Calculated properties

| formula | symmetry | case | functional | result | measured |
|---|---|---|---|---|---|
| AlCu2O4Sc | P-3m1, No. 164 | - | r2SCAN meta-GGA | average electron effective mass 0.63 m₀ | - |
| cubic zirconium nitride | - | +0.8% biaxial strain in the (110) plane | r2SCAN meta-GGA | EPC constant λ 0.863; electron mean free path at room temperature 4.574 nm | unstrained ZrN (Fm-3m): electron–phonon coupling constant 0.6266 (by McMillan's formula) |
| Al4AuBa2Pt | Amm2, No. 38 | - | r2SCAN meta-GGA | worst-axis ρ0λ 31.3 ×10⁻¹⁶ Ω m² | - |
| Rh4TaZn3 | P4/mmm, No. 123 | - | r2SCAN meta-GGA | 11 component of the elastic stiffness tensor in Voigt notation 350 GPa; 12 component of the elastic stiffness tensor in Voigt notation 118 GPa; 13 component of the elastic stiffness tensor in Voigt notation 175 GPa; 33 component of the elastic stiffness tensor in Voigt notation 296 GPa; 44 component of the elastic stiffness tensor in Voigt notation 110 GPa; 66 component of the elastic stiffness tensor in Voigt notation 73.5 GPa | - |
| petedunnite (CaO6Si2Zn) | - | N substitutional on O, site 8f at 0.15 0.02 0.01 | DD-RSH-CAM | (0/+) defect level above the top of the valence band 1.99 eV; (0/+) defect level below the bottom of the conduction band 6.34 eV; (−/0) defect level above the top of the valence band 3.42 eV; (−/0) defect level below the bottom of the conduction band 4.91 eV | - |
| AgLa2Si3 | Fmmm, No. 69 | - | r2SCAN meta-GGA | avg. Bader vol. (La) 23.0 Å³; avg. Bader vol. (Ag) 23.1 Å³; avg. Bader vol. (Si) 22.2 Å³ | - |
| Li3NpO4 | I4/mmm | - | r2SCAN meta-GGA | energy above the hull (EAH) 9 meV/atom; cohesive energy per atom 5.27 eV per atom; theoretical density 6.43 g/cm3; heat of formation with spin-orbit effects included -2.728 eV per atom | - |
| AlCuPd2Sc4 | R-3m, No. 166 | - | r2SCAN meta-GGA | EFG asymmetry (Al) 0.00; absolute value of eQV_zz/h at the aluminum nucleus 1.92 MHz; frequency of the uppermost Al NQR line 0.576 MHz | - |
| strontium hafnate | Cmcm, No. 63 | -1.5% biaxial strain in the (001) plane | r2SCAN meta-GGA | atomic volume 13 Å^3/atom | - |
| GaSY2 | Cmcm, No. 63 | - | r2SCAN+rVV10 | bulk modulus K 86 GPa | - |
| F2FrLi | C2/c, No. 15 | - | r2SCAN shifted to the HSE06 gap + spin-orbit coupling | n(0) 1.55; high-frequency dielectric constant ε∞ 2.39; n(589 nm) 1.56; Δn (long-wavelength limit) 0.014; birefringence at a wavelength of 589 nm 0.015; Abbe number Vd 73 | - |
| NpRbSe2 | R-3m, No. 166 | - | r2SCAN+rVV10 | energy above the hull (EAH) 0.0 meV/atom; cohesive energy per atom 4.58 eV per atom; theoretical density 6.22 g/cm3; heat of formation with spin-orbit effects included -1.744 eV per atom | - |